Computed values

DFT-HSE06 gives argentic oxide [P42/mmc, No. 131] a net spin moment of 0.00 Bohr magnetons per atom.
PBE+D3(BJ) predicts that cubic SrF2 [Fm-3m] (-2.4% biaxial strain in the (001) plane) has a mean atomic volume of 15.8 Å³ per atom. In experiments on unstrained SrF2 (Fm-3m), the volume is 16.26 Å³/atom (diffraction).
DFT-PBEsol predicts that Sr4Se3S [Pm-3m] has an extraordinary minus ordinary refractive index of 0.000.
r²SCAN+D4 predicts that SO3ClF [P21] has a formation energy from the elements of -1.03 eV/atom.